DFT results

Task: estimate the r²SCAN with HSE06 band edges result for the point defect S<sub>F</sub> in cubic perovskite cesium calcium fluoride (remark: further charges may be stable).
Answer: E(0/-) - E<sub>VBM</sub> 4.99 eV and E<sub>CBM</sub> - E(0/-) 4.25 eV

Q: What does r2SCAN give for Ag3 Al5 Ba2 in No. 72?
A: The shortest Ag–Al distance is 2.68 Å, the smallest aluminum–aluminum separation d<sub>min</sub> is 2.71 Å and the shortest Ba–Ag distance is 3.45 Å.

Task: estimate the optB88-vdW result for Cu3 Ir1 in No. 139.
Answer: formation energy from the elements 0.1 eV per atom

Task: estimate the r²SCAN+rVV10 result for C<sub>17</sub>H<sub>14</sub>O<sub>4</sub> in No. 2.
Answer: Bader volume averaged over C sites 9.6 Å³, Bader volume averaged over H sites 5.9 Å³ and Bader volume averaged over O sites 14.8 Å³

Q: What does revTPSS give for K<sub>2</sub>SO<sub>4</sub> (potassium sulfate) in No. 62?
A: The volume is 16 A^3/atom.
In experiments on it, the volume is 15.17 Å³/atom (15 K, diffraction).

Task: estimate the r²SCAN, of the electrons alone, at long wavelengths result for B1 Be2 Cu1 S4 in No. 26.
Answer: birefringence 0.024 and refractive index n 2.485

Task: estimate the r²SCAN+U shifted to the HSE06 gap result for elpasolite Rb<sub>2</sub>NaFeF<sub>6</sub>.
Answer: threshold energy for direct absorption of 10 per micrometer 6.45 eV, direct absorption coefficient at 589 nm 0.00 per μm and photovoltaic efficiency limit of a 0.5 μm film from direct optical transitions 0.0 %

Task: estimate the r²SCAN+rVV10 result for La3 N1 O1 Te2 in No. 62.
Answer: electron band mass 0.95 m₀

Task: estimate the r²SCAN+rVV10 result for Tl4CePu3S8 in R-3m.
Answer: distance to the convex hull 0.0 meV per atom, cohesion energy 4.65 eV per atom and theoretical density 7.43 g/cc

Q: What does r2SCAN give for BaSrPd2P2 in P-3m1?
A: The shear elastic modulus is 34.1 GPa, the tensile modulus is 89.1 GPa, the transverse contraction ratio is 0.31, the theoretical density is 5.96 g/cc, the modulus of hydrostatic compression is 74.7 GPa and the elastic anisotropy (universal index) is 0.28.

Task: estimate the r2SCAN result for titanium/α-Ga<sub>2</sub>O<sub>3</sub>(11-20).
Answer: interface energy per unit area -5.44 J/m2

Task: estimate the PBEsol result for Eu4 Ir1 in No. 141.
Answer: spin-resolved e-ph coupling parameter λ (minority spin) 0.16 and minority-spin transport electron-phonon coupling constant 0.16

Q: What does HSE06 give for Cd1 O2 Zn1 in No. 8?
A: The computed E<sub>g</sub> (direct) is 1.38 eV and the computed band gap including spin-orbit coupling is 1.38 eV.

Q: What does r²SCAN+rVV10 give for C<sub>8</sub>H<sub>6</sub>FNO in No. 4?
A: The formation energy from the elements is -0.3 eV per atom.

Q: What does r2SCAN give for Cr<sub>2</sub>S<sub>3</sub> (chromium(III) sulfide) in No. 147?
A: The distance to the convex hull is 0.0 meV per atom, the cohesion energy is 4.21 eV per atom and the theoretical density is 3.85 g/cc.
In the lab, Cr2S3 (phase not stated) shows a cohesive energy of 4.05 eV per atom (heats of formation) and a density of 3.77 g/cm³ (292 K).

Q: What does r2SCAN give for S4 Y6 Zn1 in No. 63?
A: The interband part of Im ε(ω) at a photon energy of 0.5 eV is 59, the interband part of Im ε(ω) at a photon energy of 0.75 eV is 36, the interband part of Im ε(ω) at a photon energy of 1 eV is 26, the interband part of Im ε(ω) at a photon energy of 1.25 eV is 21, the interband part of Im ε(ω) at a photon energy of 1.5 eV is 18 and the interband part of Im ε(ω) at a photon energy of 2 eV is 9.5.